First-principles data

1. Zn2SrP2 (space group P-3m1, #164), holes: r²SCAN+SOC (remark: The undoped crystal's own electrons and holes change the coefficient by 10 μV/K or more up to 10¹⁸ per cm³ at 900 K, and the second set's often at heavier doping and lower temperature too. Those values hang on the gap, and on giving electrons and holes the same relaxation time. r2SCAN usually makes a gap too narrow. HSE06 gives these bands a gap of 1.45 eV) maximum PF/τ at 300 K with a Seebeck coefficient of at least 100 μV/K in magnitude 6.7 ×10¹⁰ W/(m K² s), maximum PF/τ at 600 K with a Seebeck coefficient of at least 100 μV/K in magnitude 24 ×10¹⁰ W/(m K² s)
2. Ag4BrCl2F (space group Pmn21): r²SCAN+rVV10 conduction-band effective mass 0.36 m₀
3. CuSO3 (space group C2/m, #12): r²SCAN+rVV10 antiferromagnetic-to-paramagnetic transition temperature 86 K, mean-field transition temperature TMF 166 K, TCW -75 K, magnon bandwidth 109 meV, maximum magnon velocity v_max 26 km s⁻¹, minimum spin-wave velocity 7.4 km s⁻¹
4. CrBaTlCl6 (space group P-31c, #163): r²SCAN+U+rVV10 EFG Vzz (Cr) -0.097 ×10²¹ V/m², EFG asymmetry parameter η at the Cr site 0.00, Cr quadrupolar coupling magnitude 0.352 MHz, position of the highest-frequency peak in the chromium NQR spectrum 0.176 MHz, EFG Vzz (Cl) 11.5 ×10²¹ V/m², EFG asymmetry parameter η at the Cl site 0.34
5. Sn2RbBr5 (space group I4/mcm, #140): vdW-DF3-opt2 calculated Eg^dir 2.42 eV; vs experimental value: band gap 3.08 eV (powder, diffuse reflectance)
6. Pd3Fe2 (space group Cmcm, #63): r²SCAN K0 172 GPa
7. CaPdSn (space group P31m), Ag substituting for Pd (next to 6 Ca and 3 Sn), 1 in 9: HSE06 D(E) averaged from about 0.4 eV below to about 0.4 eV above EF 0.396 states/eV per atom
8. AgPd2Ca6 (space group Immm, #71): r²SCAN resistivity × MFP, worst axis 25.7 ×10⁻¹⁶ Ω m²
9. AlGa3N4 (space group Pm, #6): GW (G₀W₀@r²SCAN) calculated Eg^dir 4.11 eV, quasiparticle residue at the top of the valence band 0.79, Z_CBM 0.82, calculated E_gap with SO coupling 4.11 eV, calculated minimum vertical band gap in the presence of SOC 4.11 eV; vs experimental value: Al0.25Ga0.75N (alloy): optical gap 4.2 eV (film, nanostructure, 10 K, approximate absorption edge, waveguide layer in GaN quantum dot heterostructure, photoluminescence excitation); AlGa3N4 (alloy, P63mc): band gap 3.95 eV (film, 106 nm, 300 K, spectroscopic ellipsometry)
10. Fr8I3Br4 (space group C2/m, #12): r²SCAN+rVV10 shortest Fr–Br distance 3.70 Å, shortest Fr–I distance 3.80 Å
11. Zr2N2Po (space group P63/mmc, #194): r²SCAN phonon mean-free-path at a normalised accumulated thermal conductivity of 0.5 at 300 K (Peierls–Boltzmann equation, r²SCAN) 34.2 nm, fractional four-phonon contribution to the inverse lifetime of heat-carrying phonons at 300 K from Boltzmann transport theory at the r2SCAN level 4.4 %
12. MoK3S4 (space group I-43m, #217): WC D(E) averaged from about 0.2 eV below to about 0.2 eV above EF 0.541 states/eV per atom, spin polarization near EF 67.75 %, largest local spin magnetic moment μ_spin 0.596 Bohr magnetons
13. Ba2CuIn3 (space group Cm): r²SCAN shear modulus G 15.2 GPa, E 39.5 GPa, Poisson's ratio 0.30, ρ_calc 6.26 g/cm^3, K 31.0 GPa, elastic anisotropy index Aᵁ 2.2
14. W2HfTiN4 (space group Pmm2, #25): MACE-MPA-0 (machine-learned potential) frequency of the lowest Γ-point optical mode (negative values denote imaginary frequencies) 78.43 cm-1
15. double perovskite InBa2SbO6, conduction-band electrons: r²SCAN+SOC maximum PF/τ at 300 K 1.9 ×10¹⁰ W/(m K² s), maximum PF/τ at 600 K 5.3 ×10¹⁰ W/(m K² s), maximum PF/τ at 900 K 9.5 ×10¹⁰ W/(m K² s)
16. Al2La5 (space group Ibam, #72), (110) slab: r²SCAN surface energy per unit area 0.85 J m-2
17. ZnCu2CaBa2O6 (space group P4/mmm, #123), (101) slab, 3.7 Å film: PBEsol surface energy per unit area 0.72 J m-2
18. C2H10Cr2N2O7 (space group C2/c, #15): r²SCAN+U+rVV10 formation energy from the elements -0.85 eV atom⁻¹
19. Zr2Br3Cl3 (space group P-62m, #189), at 300 K: r²SCAN+rVV10 median group velocity of heat-carrying phonons along the direction of highest thermal conductivity 3.3 km s⁻¹, median lifetime of the phonons responsible for heat conduction along the easiest heat-flow direction 3.8 ps
20. IrRhLaSi2 (space group I-4m2, #119): r²SCAN resistivity × MFP, worst axis 25.9 ×10⁻¹⁶ Ω m²
21. AlLiK2H6 (space group R-3m, #166), antisite Li on the Al sublattice, site 3a at 0 0 0, in equilibrium with the phases into which the crystal would decompose: r²SCAN with HSE06 band edges (remark: further charges may be stable) formation energy with the Fermi level at midgap 2.32 eV
22. ScAgP2S6 (space group P-31c, #163), holes: HSE06+SOC maximum PF/τ at 300 K 19 ×10¹⁰ W/(m K² s), maximum PF/τ at 600 K 28 ×10¹⁰ W/(m K² s), maximum PF/τ at 900 K 31 ×10¹⁰ W/(m K² s)
23. Cu2NpSb2O4Se2 (space group C2/m): r²SCAN shifted to the HSE06 gap long-wavelength limit of the optical refractive index n∞ 2.92, ion-clamped dielectric constant 8.51, refractive index at a wavelength of 589 nm 3.30, double refraction at long wavelengths 0.503, birefringence (λ = 589 nm) 0.728, absorption threshold for vertical transitions at α = 1 μm⁻¹ 1.57 eV
24. OsO2 on AlGaN2(0001): r²SCAN interfacial energy σ -2.12 J m-2
25. P63/mmc InGaO3(0001) on P3121 GeO2(10-10): r²SCAN+rVV10 shortest interfacial contact distance 1.76 Å
26. La2OS2 (space group P21/c, #14): r²SCAN highest phonon frequency ω_max 446 cm-1, arithmetic mean of the phonon frequencies 199 cm-1, Debye temperature θD from the average phonon frequency 383 K, width of the widest forbidden frequency range between phonon bands 18 cm-1, ZPE 37.1 meV atom⁻¹, specific heat at constant volume at 298 K 0.318 J/(g K)
27. Pb4(CO3)Cl6·H2O (space group P21/m): r²SCAN and r²SCAN+rVV10 static dielectric constant ε0 30.2
28. TiGeWO6 (space group Cmmm, #65): r²SCANh highest magnetic moment on any atom 0.33 Bohr magnetons, spontaneous magnetization 0.00 T, ferromagnetic stabilization energy relative to the lowest competing magnetic order -7 meV per magnetic atom
29. BiCa4AsO (space group I4mm, #107): r²SCAN+SOC r²SCAN bandgap including SOC 1.05 eV
30. Al2Ag2TeSe3 (space group C2, #5), antisite Se on the Al sublattice, in the growth that favours it most: r²SCAN+rVV10 with HSE06 band edges (remark: further charges may be stable) formation energy at the VBM for charge state +2 2.48 eV, formation energy at the VBM for charge state +1 2.00 eV, formation energy at the VBM for charge state 0 2.61 eV, formation energy at the VBM for charge state -1 3.55 eV, formation energy at the VBM for charge state -2 5.65 eV, formation energy at the VBM for charge state -3 7.56 eV
31. FeNi5 (space group Amm2): r²SCAN spontaneous magnetization 1.18 T, spin polarization at the Fermi level -73 %
32. Bi2Si3O9 (space group P63/m, #176), Al incorporated on the Si sublattice: r²SCAN with HSE06 band edges (remark: further charges may be stable) no. of unpaired electrons for defect charge 0 1, no. of unpaired electrons for defect charge -1 0.00